Benchmark for monoclinic NiP2

Density: calculated: r2SCANh 4.57 g/cm³; HSE06 hybrid DFT 4.55 g/cm³; r2SCAN+rVV10 4.6 g/cm³; r2SCAN meta-GGA 4.55 g/cm³; DFT (PBEsol) 4.7 g/cm³; DFT (PBE) 4.48 g/cm³ | measured: 4.62 g/cm³; 4.576 g/cm³ (x-ray)
Entropy at 300 K: calculated: DFT (PBEsol) 64.56 J/(K mol NiP2); PET-OMAD-S (machine-learned potential) 63.66 J/(K mol NiP2); r2SCAN meta-GGA 61.71 J/(K mol NiP2) | measured: 73.3 J/(mol K) (standard entropy, 298 K)
Formation energy: calculated: PBE0 -0.507 eV/atom; rev-vdW-DF2 -0.397 eV/atom; r2SCAN meta-GGA -0.416 eV/atom; DFT (PBEsol) -0.432 eV/atom; vdW-DF-cx -0.404 eV/atom; LAK -0.343 eV/atom; DFT-LDA -0.456 eV/atom; DFT (PBE) -0.39 eV/atom; HSEsol -0.54 eV/atom; RPBE -0.339 eV/atom; vdW-DF3-opt2 -0.402 eV/atom; HSE06 hybrid DFT -0.501 eV/atom; SevenNet-l3i5 (machine-learned potential) -0.392 eV/atom; vdW-DF2 -0.302 eV/atom | measured: -129 kJ/mol, or -0.4457 eV/atom (formation enthalpy, powder, thermochemical tables); -129.3 kJ/mol, or -0.4467 eV/atom (formation enthalpy, 298 K, relative to white phosphorus); -40 kcal/mol, or -0.578 eV/atom (formation enthalpy, 298 K)